L12 MnPd3 / DFT (r2SCAN) / volume per atom: 14.8 Å3/atom; vs measured: MnPd3 (I4/mmm): volume 14.83 Å³/atom (diffraction)
AuAgIn2 (P3m1, #156), external pressure of 4 GPa / DFT (PBEsol) / N(E) within ~0.2 eV of E_F: 0.325 states/eV per atom
CuAg (P-6m2, #187) / DFT (r2SCAN) / N(E) within ~0.2 eV of E_F: 0.295 states/eV per atom / mean Fermi velocity ⟨v_F⟩: 11.64 10⁵ m/s / unscreened plasma energy averaged over polarisation directions: 8.765 eV / ab-plane unscreened plasma frequency: 8.781 eV / ħω_p,c: 8.733 eV / ρ × λ (directional average): 7.891 10⁻¹⁶ Ω m²
amorphous Zr–Ta–Ti–O (18.2 at.% Zr, 11.3 at.% Ta, 1.9 at.% Ti and 68.6 at.% O) / r2SCAN+rVV10 (remark: a learned potential made the glass) / mass density (ρ): 6.349 g/cm^3 / Young's modulus (Y): 115.584 GPa / mean cation coordination number: 6.226 / avg. bond length: 2.069 Å / formation energy per atom: -3.387 eV/atom
MgCuAg2 (Fm-3m, #225) / DFT (r2SCAN) / average net Bader charge per Mg atom: 1.59 e / average net Bader charge per Cu atom: -0.11 e / average net Bader charge per Ag atom: -0.74 e
Cu2HfAs2 (P-3m1, #164) / MACE-MPA-0 (machine-learned potential) / c44: 15.09 GPa / Poisson's ratio (Voigt–Reuss–Hill average): 0.371 / longitudinal acoustic velocity (polycrystalline average): 4.061 km/s / v_t (polycrystal): 1.838 km/s / Debye temperature from elastic wave velocities: 238.9 K
MgNiIr2 (C2/m), 193Ir Mössbauer spectrum / DFT (r2SCAN) / isomer shift (IS) at the Ir site relative to Ir metal: 0.44 mm/s
Sm2MgGe2 (P4/mbm, #127) / DFT (r2SCAN) / rms atomic displacement of samarium per Cartesian direction at 298 K: 0.076 Å / rms atomic displacement of magnesium per Cartesian direction at 298 K: 0.102 Å / rms atomic displacement of germanium per Cartesian direction at 298 K: 0.080 Å
NbPt6In (P4/mmm), Ta substituting for Nb, 1 in 4 / DFT (r2SCAN) / substitution energy E_sub: -0.28 eV
ThB6 (Pm-3m) / r2SCAN+SOC (remark: The undoped crystal's own electrons and holes change the coefficient by 10 μV/K or more up to 10²¹ per cm³ at 300 K, up to 10²¹ at 600 K and up to 10²¹ at 900 K, and the second set's often at heavier doping and lower temperature too. Those values, of which some even have their sign reversed, hang on the overlap, and on giving electrons and holes the same relaxation time. r2SCAN can close a real gap) / intrinsic carrier density at 300 K: 6.2e+21 cm^-3 / intrinsic carrier density at 600 K: 6.2e+21 cm^-3 / intrinsic carrier density at 900 K: 6.3e+21 cm^-3
SbPS4 (P-1, #2), V_S center, site multiplicity 2, Wyckoff letter i, coordinates 0.2, 0.87, 0.75 / r2SCAN+rVV10 with HSE06 band edges (remark: further charges may be stable) / unpaired electron count at charge +2: 0.00 / unpaired electron count at charge 0: 0.00 / unpaired electron count at charge -1: 1 / unpaired electron count at charge -2: 0.00
Li2InScSSe3 (P1) / DFT (r2SCAN) / directionally averaged hole effective mass (harmonic mean): 1.169 m_0
VO(PO4) (P4/n, #85), electrons as charge carriers / r2SCAN+SOC (remark: The electrons are so heavy that they may hop rather than move in bands, which the calculation assumes) / (S²σ/τ)_max at T = 300 K: 11 ×10¹⁰ W/(m K² s) / (S²σ/τ)_max at T = 600 K: 17 ×10¹⁰ W/(m K² s) / (S²σ/τ)_max at T = 900 K: 16 ×10¹⁰ W/(m K² s)
beta-TeO2 (Pbca), at 300 K / r2SCAN+rVV10 / κ_lat: 4.0 W/m-K / phonon thermal conductivity of the isotopically pure crystal: 4.0 W/m-K / lattice thermal conductivity κ_L for 100 nm grains: 3.0 W/m-K / lattice component of thermal diffusivity: 1.8 mm²/s / isochoric volumetric heat capacity: 2.15 MJ/(m³ K) / heat-capacity-weighted relative anharmonic linewidth (% of phonon frequency): 2.3; vs measured: TeO2 (paratellurite, P41212): thermal conductivity 3 W/(m K) (single crystal)
YPdAl2 (Cmcm) / DFT (r2SCAN) / electronic DOS at the Fermi energy: 0.41 per eV per atom
BN (Fmm2, #42) / DFT (r2SCAN) (remark: signs depend on the cell's orientation) / second-harmonic generation coefficient d33: 14.6 pm/V / second-harmonic generation coefficient d31: -14.3 pm/V / second-harmonic generation coefficient d32: -1.74 pm/V
PbBiS2Br (P21/m) / r2SCAN+rVV10 shifted to the HSE06 gap / theoretical absorption onset relative to the band gap: 0.63 eV / E_onset (direct absorption, α = 10/μm): 2.93 eV / α_direct at λ = 589 nm: 0.042 per μm / maximum theoretical PV efficiency for a 0.5-micrometer-thick absorber (direct absorption only): 9.8 %
BaZnCrF7 (P21/c, #14) / r2SCAN+U / bulk/shear modulus ratio: 2.18 / longitudinal wave velocity: 4.66 km/s / transverse acoustic velocity: 2.49 km/s / Debye velocity: 2.78 km/s / θ_D: 351 K / amorphous limit of the lattice thermal conductivity: 0.97 W/m-K
Pt2InF8 (C2/m) / rVV10 / N(E) within ~0.4 eV of E_F: 0.272 states/eV per atom
Ag9ZnAl2 (P4/mmm, #123) / DFT (r2SCAN) / ε_2^inter(3 eV): 5.9 / ε_2^inter(5 eV): 3.9
BiAlO3 (Pmc21, #26), at a temperature of 300 K / DFT (r2SCAN) / κ_L ∥ a (within one 100 nm grain): 4.4 W/m-K / intragrain lattice thermal conductivity along b for a grain size of 100 nm: 2.6 W/m-K / lattice thermal conductivity along the c axis within a single 100 nm grain: 2.4 W/m-K
Rb2SrOs2O7 (I4/mmm, #139) / r2SCAN shifted to the HSE06 gap / long-wavelength index of refraction: 2.52 / clamped-ion dielectric permittivity ε(∞): 6.36 / 589 nm refractive index: 2.95 / Δn (long-wavelength limit): 0.214 / Δn at 589 nm: 0.489 / E_onset (direct absorption, α = 1/μm): 2.46 eV
Ca2PdGa (R3m) / r2SCAN+rVV10 / spectral width of the hyperbolic regime: 0.00 eV / avg. Im ε_inter for λ from 800 to 2500 nm: 23
WRh2Ni (I4/mmm, #139) / AM05 (remark: doubtful: it includes the strain energy of another functional's geometry) / formation energy: -0.20 eV/atom
La4PN2 (Cmcm, #63) / DFT (r2SCAN) / elastic stiffness C44: 35.8 GPa / elastic stiffness C55: 46.3 GPa / elastic stiffness C66: 49.0 GPa
InGa2N3 (Cmc21, #36) / DFT (r2SCAN) / vibrational free energy at 50 K: 72 meV atom⁻¹ / vibrational free energy at 100 K: 71 meV atom⁻¹ / vibrational free energy at 200 K: 63 meV atom⁻¹ / vibrational free energy at 298 K: 47 meV atom⁻¹ / vibrational free energy at 600 K: -34 meV atom⁻¹ / vibrational free energy at 1000 K: -196 meV atom⁻¹
Y2MnRu2 (Immm, #71) / DFT (r2SCAN) / magnetization M: 0.68 μ_B/atom
MnIr5 (P2/m, #10) / DFT (r2SCAN) / shear modulus: 194 GPa / Young's modulus (Y): 483 GPa
ordered Mg2Zr0.5Ti0.5FeRh4 (I4/mmm, #139) / DFT (PBEsol) / maximum site-projected spin moment: 3.143 μ_B
HfZrPdAg (P4mm, #99) / DFT (r2SCAN) / shear modulus: 57.4 GPa / Young's modulus (Y): 150 GPa / Poisson's ratio ν: 0.31 / calculated density: 10.6 g/cm^3 / bulk modulus: 130 GPa / elastic anisotropy index Aᵁ: 0.81
NdCuIn (P-62m, #189) / DFT (r2SCAN) / ħω_p: 3.08 eV / Fermi velocity v_F (rms): 3.79 ×10⁵ m/s / electrical resistivity times electron MFP: 20.7 ×10⁻¹⁶ Ω m² / lowest Drude plasma frequency: 2.40 eV / largest intraband plasma frequency: 4.12 eV / resistivity scaling figure of merit ρλ for the best axis: 11.8 ×10⁻¹⁶ Ω m²
CaZnOS (P63mc), electrons / HSE06+SOC / thermopower S with 1e+18 carriers/cm³ at 900 K: -477 μV K⁻¹ / thermopower S with 1e+19 carriers/cm³ at 900 K: -282 μV K⁻¹ / thermopower S with 1e+20 carriers/cm³ at 900 K: -117 μV K⁻¹